Simulation summary

According to the Hubbard-I limit (on PBEsol, with multiplets scaled to measurement), tetragonal ClO₄Yb₃ (space group P4/mmm, tetragonal) has an ECT (VB → 4f) of 3.8 eV and a mean lanthanide oxidation state in the Hubbard-I limit of 3.